crystal & method & remark & lattice constant a [Å] & lattice constant c [Å] & experiment \\
\hline
hydrogen bromide phase III & r2SCAN+D3(BJ) & doubtful & 6.199 & 5.404 & a = 6.12, b = 5.44, c = 5.614 Å (diffraction, on the paper's own axes) \\